Calculated properties

Task: estimate the r2SCAN result for Tl7Se8 (Fm-3m).
Answer: atomic volume 27.7 Å³ per atom

In the lab, unstrained BaAlGeH (P3m1) shows a volume of 21.32 Å³/atom (300 K, diffraction).
Q: What does CHGNet 0.3.0+D3(BJ) (machine-learned potential) give for BaAlGeH (P3m1) (+1% (0001) biaxial strain)?
A: The atomic volume is 20.8 Å³ per atom.

Q: What does PBE+D3(BJ) give for ordered Si0.5Sn0.5 (P-6m2) (-0.8% (0001) biaxial strain)?
A: The atomic volume is 26.9 Å³ per atom.

Q: What does r2SCAN give for TiRu2Al (P4/mmm)?
A: The atomic volume is 13.8 Å³ per atom.

Task: estimate the r2SCAN result for BAsO3 (R3).
Answer: atomic volume 32.0 Å³ per atom

In experiments on MgTe (P63mc), the volume is 33.00 Å³/atom (diffraction).
Task: estimate the PET-OMAD-S (machine-learned potential) result for zinc-blende MgTe.
Answer: atomic volume 33.4 Å³ per atom

Measurements on AuIn2 (Fm-3m) find a volume of 22.91 Å³/atom (diffraction).
Q: What does PBE give for AuIn2 (P21/c)?
A: The atomic volume is 25.3 Å³ per atom.

Task: estimate the PBE+D4 result for B2AsSb (P-4m2) (+3.6% (001) biaxial strain).
Answer: atomic volume 16.4 Å³ per atom

Q: What does r2SCAN give for VO2F (Cc)?
A: The atomic volume is 12.2 Å³ per atom.

When Rb2Sn2O3 (R-3m) is measured, the volume is 23.07 Å³/atom (diffraction).
Q: What does r²SCAN+rVV10 give for Rb2Sn2O3 (Pmmn)?
A: The atomic volume is 22.6 Å³ per atom.

Task: estimate the r2SCAN result for Rb2Na2Li2Te5 (Imm2).
Answer: atomic volume 32.9 Å³ per atom

Q: What does r2SCAN give for Na3CuC4 (R-3m)?
A: The atomic volume is 18.0 Å³ per atom.

Task: estimate the r²SCAN+rVV10 result for SrGaGeH (P3m1).
Answer: atomic volume 18.9 Å³ per atom

In experiments on Zn3Au (Pm-3n), the volume is 15.43 Å³/atom (diffraction).
Task: estimate the PBE result for Zn3Au (Fm-3m).
Answer: atomic volume 15.6 Å³ per atom

Task: estimate the r2SCAN result for Be3Zn2SiP2 (Imm2).
Answer: atomic volume 14.9 Å³ per atom

Q: What does r²SCAN+U give for Cs2LiFeF6 (Pnnm)?
A: The atomic volume is 17.3 Å³ per atom.

Task: estimate the r2SCAN result for MgPtF6 (R-3).
Answer: atomic volume 12.3 Å³ per atom

As measured, CaCN2 (R-3m) has a volume of 14.54 Å³/atom (diffraction).
Q: What does HSE06 give for CaCN2 (R-3m)?
A: The atomic volume is 14.6 Å³ per atom.

Task: estimate the HSEsol result for AuBS2 (Ibam).
Answer: atomic volume 18.2 Å³ per atom

Experiment gives PrRh3B2 (P6/mmm) a volume of 13.37 Å³/atom (diffraction).
Q: What does PBEsol give for PrRh3B2 (P6/mmm)?
A: The atomic volume is 13.3 Å³ per atom.

Q: What does r2SCAN give for NiPt3Si2 (P-62m)?
A: The atomic volume is 13.6 Å³ per atom.

Task: estimate the PBEsol result for GaAlN2 (P3m1) (+1% biaxial strain in the (11-20) plane).
Answer: atomic volume 11.1 Å³ per atom

When NiAs2 (Pa-3) is measured, the volume is 16.01 Å³/atom (diffraction).
Task: estimate the PBE result for cubic NiAs2.
Answer: atomic volume 16.2 Å³ per atom

Experimentally, unstrained AlSb (F-43m) has a volume of 28.86 Å³/atom (diffraction).
Task: estimate the SevenNet-0 (machine-learned potential) result for AlSb (under uniaxial strain of +1.5% in the [110] direction).
Answer: atomic volume 30.4 Å³ per atom